First-principles data

Ca3GeP (Pm-3m) / DFT-r2SCAN / polycrystalline Poisson's ratio ν (Hill average): 0.240 / speed of sound (longitudinal, polycrystalline): 5.418 km/s / speed of sound (shear waves, polycrystal): 3.167 km/s / elastic-constant Debye temperature TD: 333.1 K
AuCu3-type In3Y / DFT-PBEsol / polycrystalline Poisson's ratio ν (Hill average): 0.291 / speed of sound (longitudinal, polycrystalline): 3.698 km/s / speed of sound (shear waves, polycrystal): 2.006 km/s / elastic-constant Debye temperature TD: 231.7 K
rocksalt CaS / DFT-PBE / polycrystalline Poisson's ratio ν (Hill average): 0.219 / speed of sound (longitudinal, polycrystalline): 6.553 km/s / speed of sound (shear waves, polycrystal): 3.932 km/s / elastic-constant Debye temperature TD: 453.6 K
AlRu2Mo (No. 225) / DFT-PBEsol / polycrystalline Poisson's ratio ν (Hill average): 0.338 / speed of sound (longitudinal, polycrystalline): 6.370 km/s / speed of sound (shear waves, polycrystal): 3.148 km/s / elastic-constant Debye temperature TD: 437.8 K
GaP / DFT-PBEsol / polycrystalline Poisson's ratio ν (Hill average): 0.241 / theoretical Vickers hardness (Hv, empirical model): 8.084 GPa / speed of sound (longitudinal, polycrystalline): 6.136 km/s / speed of sound (shear waves, polycrystal): 3.585 km/s / elastic-constant Debye temperature TD: 435.6 K; vs measured: Poisson's ratio 0.305 (298 K), Knoop hardness 9.32 GPa (zinc-blende), longitudinal speed of sound 6.33 km/s, transverse speed of sound 3.75 km/s, Debye temperature 450 K (zincblende)
GaAs / DFT-PBEsol / polycrystalline Poisson's ratio ν (Hill average): 0.243 / speed of sound (longitudinal, polycrystalline): 4.889 km/s / speed of sound (shear waves, polycrystal): 2.848 km/s / elastic-constant Debye temperature TD: 332.3 K; vs measured: Poisson's ratio 0.29 (sphalerite), longitudinal speed of sound 5.2 km/s (cubic), transverse speed of sound 3.35 km/s (300 K), Debye temperature 346 K (zincblende, from elastic constants)
Ag2Mg (No. 227) / vdW-DF / polycrystalline Poisson's ratio ν (Hill average): 0.344 / speed of sound (longitudinal, polycrystalline): 3.756 km/s / speed of sound (shear waves, polycrystal): 1.833 km/s / elastic-constant Debye temperature TD: 222.4 K
β-HgS (No. 216) / DFT-PBEsol / polycrystalline Poisson's ratio ν (Hill average): 0.378 / speed of sound (longitudinal, polycrystalline): 3.283 km/s / speed of sound (shear waves, polycrystal): 1.453 km/s / elastic-constant Debye temperature TD: 165.8 K; vs measured: HgS (cinnabar, P3121): longitudinal speed of sound 2.4 km/s, transverse speed of sound 1.27 km/s; HgS (phase not stated): Debye temperature 152 K (calorimetric, extrapolated to 0 K)
alpha-CsCl (No. 221) / DFT (LDA) / polycrystalline Poisson's ratio ν (Hill average): 0.260 / speed of sound (longitudinal, polycrystalline): 3.133 km/s / speed of sound (shear waves, polycrystal): 1.784 km/s / elastic-constant Debye temperature TD: 187.7 K; vs measured: Poisson's ratio 0.27, longitudinal speed of sound 2.809 km/s (CsCl type, 298 K, Hill average from single-crystal constants, ultrasonic pulse), transverse speed of sound 1.594 km/s (CsCl type, 286 K, Hill average from single-crystal constants, ultrasonic pulse), Debye temperature 168 K (CsCl structure, 0 K, from elastic constants, low-temperature limit)
perovskite ZnKF3 / DFT-PBE / polycrystalline Poisson's ratio ν (Hill average): 0.299 / speed of sound (longitudinal, polycrystalline): 5.497 km/s / speed of sound (shear waves, polycrystal): 2.945 km/s / elastic-constant Debye temperature TD: 406.2 K; vs measured: Poisson's ratio 0.289 (perovskite, 295 K, Hill average of measured single-crystal constants, ultrasonic pulse), longitudinal speed of sound 5.733 km/s (perovskite, 295 K, Hill average of measured single-crystal constants, ultrasonic pulse), transverse speed of sound 3.121 km/s (cubic perovskite, 295 K, isotropic Hill average of measured single-crystal elastic constants, ultrasonic pulse), Debye temperature 438 K (295 K, from elastic constants, VRH average of room-temperature elastic constants of Rousseau et al.)
zincblende MgS / DFT-PBEsol / polycrystalline Poisson's ratio ν (Hill average): 0.358 / speed of sound (longitudinal, polycrystalline): 6.289 km/s / speed of sound (shear waves, polycrystal): 2.960 km/s / elastic-constant Debye temperature TD: 351.2 K
rock-salt PbSe (Fm-3m) / DFT-PBEsol / polycrystalline Poisson's ratio ν (Hill average): 0.263 / speed of sound (longitudinal, polycrystalline): 3.358 km/s / speed of sound (shear waves, polycrystal): 1.904 km/s / elastic-constant Debye temperature TD: 206.6 K; vs measured: Poisson's ratio 0.29 (300 K, from measured sound speeds, ultrasonic pulse-echo), longitudinal speed of sound 3.2 km/s (300 K, ultrasonic pulse-echo), transverse speed of sound 1760 m/s, or 1.76 km/s (NaCl type), Debye temperature 138 K (cubic, single crystal)
B1 LiBr / DFT-PBE / polycrystalline Poisson's ratio ν (Hill average): 0.240 / speed of sound (longitudinal, polycrystalline): 3.709 km/s / speed of sound (shear waves, polycrystal): 2.169 km/s / elastic-constant Debye temperature TD: 260.0 K; vs measured: Poisson's ratio 0.253 (rock salt, 295 K, Hill average of single-crystal elastic constants, ultrasonic pulse), longitudinal speed of sound 3.62 km/s (at 298 K), transverse speed of sound 2.072 km/s (NaCl structure, polycrystal, derived from elastic constants and density, VRH average), Debye temperature 267 K (NaCl type, diffraction, from X-ray Debye-Waller factors)
rock-salt SrO (Fm-3m) / DFT-PBEsol / polycrystalline Poisson's ratio ν (Hill average): 0.237 / speed of sound (longitudinal, polycrystalline): 5.845 km/s / speed of sound (shear waves, polycrystal): 3.432 km/s / elastic-constant Debye temperature TD: 441.3 K; vs measured: Poisson's ratio 0.21, longitudinal speed of sound 5.77 km/s (rock salt, polycrystal), transverse speed of sound 3.49 km/s (240 K, Hill average of single-crystal elastic constants), Debye temperature 438.1 K (rock salt, 298 K, from elastic constants, Hill average of single-crystal elastic constants, ultrasonic pulse)
β-Li3Sb, uniaxial strain ∥ [110]: +1.6% / DFT-PBEsol / polycrystalline Poisson's ratio ν (Hill average): 0.176 / speed of sound (longitudinal, polycrystalline): 4.472 km/s / speed of sound (shear waves, polycrystal): 2.804 km/s / elastic-constant Debye temperature TD: 355.9 K
fluorite CaF2 / DFT-PBE / polycrystalline Poisson's ratio ν (Hill average): 0.290 / speed of sound (longitudinal, polycrystalline): 6.476 km/s / speed of sound (shear waves, polycrystal): 3.519 km/s / elastic-constant Debye temperature TD: 485.1 K; vs measured: Poisson's ratio 0.29 (fluorite), longitudinal speed of sound 6.655 km/s (fluorite, 298 K, Hill average of single-crystal constants, pulse ultrasonic), transverse speed of sound 3.665 km/s (fluorite, 295.5 K, Hill average of single-crystal constants, pulse ultrasonic), Debye temperature 474 K (representative value)